HSE06 predicts that trigonal BaGaGeH (P3m1) has a calculated band gap of 0.83 eV.
optB88-vdW predicts that orthorhombic VPd2 (Immm) (same cell size and shape as TaPd2) has a calculated band gap of 0.00 eV.
r2SCAN gives Hg4Se3S (P-43m) a calculated band gap of 0.00 eV.
HSE06 gives orthorhombic HfSnS3 (Pnma) a calculated band gap of 1.90 eV.
HSE06 gives cubic Rb2AgGaF6 (Fm-3m) a calculated band gap of 4.58 eV.
LDA gives NiS (P63/mmc) (on the lattice of NiSe) a calculated band gap of 0.00 eV. Experiment gives unstrained NiS (hexagonal NiAs-type, low-temperature phase, P63/mmc) a band gap of 0.15 eV (single crystal, optical reflectivity).
r2SCAN gives LuZn2In (Fm-3m) a calculated band gap of 0.00 eV.
LDA gives monoclinic Ga4B3P7 (Cm) a calculated band gap of 0.51 eV.
HSE06 predicts that cubic Cs2RbYF6 (Fm-3m) has a calculated band gap of 8.42 eV.
r²SCAN+rVV10 gives orthorhombic HgBeF4 (Fddd) a calculated band gap of 3.68 eV.
HSE06 predicts that LaOF (P42/mmc) has a calculated band gap of 6.13 eV.
HSE06@PBE gives cubic Mg2SiO4 (magnesium orthosilicate) (Fd-3m) (uniaxially strained by +0.8% along [001]) a calculated band gap of 6.89 eV. When unstrained Mg2SiO4 (forsterite, Pnma) is measured, the band gap is 8.7 eV (300 K, normal-incidence specular reflectance).
r2SCAN predicts that LaTc4Si2 (Cmmm) has a calculated band gap of 0.00 eV.
PBEsol predicts that Th3C2N (P-3m1) has a calculated band gap of 0.00 eV.
HSE06 predicts that cubic CoScTe (F-43m) has a calculated band gap of 1.30 eV.
r²SCAN+D3(BJ) predicts that monoclinic W2SSe2Te (Cm) (+2.4% shear, axes [001] and [010]) has a calculated band gap of 0.96 eV.